Compound  Symmetry  System  lab value  Theory  Remark  Result
NaInSe2(10-14) with a ZrCl2(0001) overlayer  -  -  -  r2SCAN+rVV10 with HSE06 band edges  -  VBO (ZrCl2 relative to NaInSe2) 1.09 eV; CBO (ZrCl2 relative to NaInSe2) 0.67 eV
Ca2V2O7  P-1, no. 2  -1.5% [010] uniaxial strain  -  PBEsol  -  lowest ω_opt(Γ) (< 0 if imaginary) 59.08 1/cm; ε∞ (isotropic average) 4.107; directionally averaged long-wavelength refractive index 2.027
Ca3Rh4In4  I-43m  -  -  r2SCAN  -  electric field gradient (EFG) Vzz at indium nuclei -17.5 ×10²¹ V/m²; ηQ(In) 0.00; In quadrupolar coupling magnitude 327 MHz; highest-frequency In NQR line 54.5 MHz
film of NiTe2(0001) on MgS(100)  -  -  -  r2SCAN+rVV10 with HSE06 band edges  this method failed a lab check: a barrier's change between two metals on one substrate  Schottky barrier to the conduction band 2.32 eV; Schottky barrier to the valence band 1.51 eV
TaTi2S2Se4  Cm  -  -  PBEsol+DMFT  -  largest local d moment surviving at long times in the paramagnet 0.119 μB; maximum short-time (τ = 0) d-shell moment 1.497 μB; quasiparticle mass renormalization 1.112
Bi2MoO6  Pbca, no. 61  -  -  r2SCAN  -  C11 170 GPa; C12 2.2 GPa; C13 27.7 GPa; C22 141 GPa; C23 -0.3 GPa; C33 92.9 GPa
karrooite (MgTi2O5)  Cmcm  Ti on Mg's site, in the growth that favours it most  -  r2SCAN with HSE06 band edges  further charges may be stable  formation energy with the Fermi level at midgap -3.06 eV
Ca2Ag12Al5  R-3m, no. 166  -  -  r2SCAN  metallic, and in good metals electrons carry most of the heat  bulk modulus divided by modulus of rigidity 2.54; longitudinal speed of sound 4.33 km/s; sound velocity vT (shear mode) 2.20 km/s; vm 2.46 km/s; θ_Debye 276 K; minimum lattice thermal conductivity 0.69 W/(m·K)
SrLaSe2  R-3m, no. 166  -  -  r2SCAN+rVV10  -  per-atom electron population of the occupied La(5d) states 2.1; per-atom electron population of the occupied La(4f) states 0.2; centroid of the occupied La 4f PDOS (EF = 0) -2.85 eV; per-atom electron population of the occupied Se(4p) states 4.9; centroid of the occupied Se 4p PDOS (EF = 0) -4.26 eV
TiVC2  R-3m, no. 166  -  -  r2SCAN  -  lowest ω_opt(Γ) (< 0 if imaginary) 218.8 1/cm; phonon-limited in-plane resistivity ρab at 300 K 29.83 μΩ-cm; c-axis electron-phonon resistivity at 300 K 25.78 μΩ-cm; λe-ph 0.580; electron mean free path at 300 K 3.964 nm
Au3Al2  Pnma, no. 62  -  -  r2SCAN  -  per-atom electron population of the occupied Au(5d) states 9.6; centroid of the occupied Au 5d PDOS (EF = 0) -5.42 eV; per-atom electron population of the occupied Al(3p) states 2.3; centroid of the occupied Al 3p PDOS (EF = 0) -4.36 eV
orthorhombic LaScO3  Pnma  +1.6% biaxial strain in the (001) plane  unstrained LaScO3 (Pnma): volume 13.31 Å³/atom (diffraction)  SCAN+rVV10  -  average volume per atom 13 A^3/atom
Sc4BSeS2  I-4m2, no. 119  -  -  r2SCAN  -  imaginary part of the dielectric constant due to interband transitions at 3 eV 6.5; imaginary part of the dielectric constant due to interband transitions at 5 eV 7.4
TiCoZn2  Pmmn, no. 59  -  -  r2SCAN  -  C44 27.6 GPa; C55 59.6 GPa; C66 65.6 GPa
SrYAgIn  F-43m, no. 216  -  -  r2SCAN  -  formation energy from the elements -0.4 eV per atom
LaIr2PdAl4  R-3m, no. 166  Cd_Al (13-fold site), 1-in-16 replacement  -  SOGGA  -  density of electronic states g(E) within roughly 0.4 eV on either side of the Fermi level 0.422 states/eV per atom
MnGa14AlO24  P1, no. 1  -  -  r2SCAN  the magnetic order is undecided  maximum local magnetic moment 3.27 μB; magnetisation μ0M 0.11 T; energy change from FM to the most stable non-FM ordering 0.0 meV per magnetic atom
SrAs2O6  P-31m, no. 162  Va_O  -  HSE06  -  (+2/+1) level relative to the valence band maximum 3.23 eV; (+2/+1) level's depth below the conduction band minimum 2.36 eV; (+1/0) level relative to the valence band maximum 3.25 eV; donor ionization energy (+1/0) 2.34 eV; acceptor ionization energy (0/-1) 4.51 eV; (0/-1) level's depth below the conduction band minimum 1.08 eV
ZrCuSn2  P4/nmm  -  -  r2SCAN  -  one-dimensional r.m.s. amplitude of vibration of zirconium atoms at 298 K 0.078 Å; one-dimensional r.m.s. amplitude of vibration of copper atoms at 298 K 0.122 Å; one-dimensional r.m.s. amplitude of vibration of tin atoms at 298 K 0.093 Å
C14H28CoN2O16P4  P-1  -  -  r2SCAN+rVV10  -  C44 3.7 GPa; C55 14.3 GPa; C66 16.3 GPa; C14 -2.6 GPa; C15 0.6 GPa; C16 -0.9 GPa
CeGdSi2I2  P3m1  -  -  r2SCAN+rVV10  -  modulus of the Ce atomic spin moment with SO coupling 0.94 μB; modulus of the Gd atomic spin moment with SO coupling 7.05 μB
BaMgPt2Ga  I-4m2  -  -  r2SCAN  -  N(EF) with SOC 0.46 per eV per atom
4H-ZnS  P63mc, no. 186  -  a = 3.82, c = 12.48 Å (4H); ZnS (phase not stated): density 4.06 g/cm³ (single crystal, synthetic)  HSE06  -  unit-cell edge length a 3.836 Å; unit cell dimension c 12.55 Å; D_calc 4.048 g/cm3; avg. NN distance rNN 2.350 Å; smallest first-neighbour distance of zinc 2.349 Å; maximum distance from Zn to its first-shell neighbors 2.354 Å
ordered Mg0.8Cd0.2S  I-4m2, no. 119  In_Cd, growth conditions most conducive to defect formation  -  r2SCAN with HSE06 band edges  further charges may be stable  defect formation energy ΔHD,q (q = +1, EF = EV) -2.13 eV; defect formation energy ΔHD,q (q = -1, EF = EV) 4.53 eV